- hexagonal close-packed lutetium: GGA-PBEsol mean atomic volume 27.5 Å3/atom [experimental value: volume = 29.50 Å³/atom (diffraction)]
- ordered Sc0.5In0.5N (P3m1): PET-OMAD-S (machine-learned potential) mean atomic volume 14.8 Å3/atom
- Fe6Rh2N (I4/mmm): r²SCAN mean atomic volume 12.1 Å3/atom
- SrGe2B2O8 (Pnma): r²SCAN mean atomic volume 11.8 Å3/atom [experimental value: volume = 11.79 Å³/atom (293 K, diffraction)]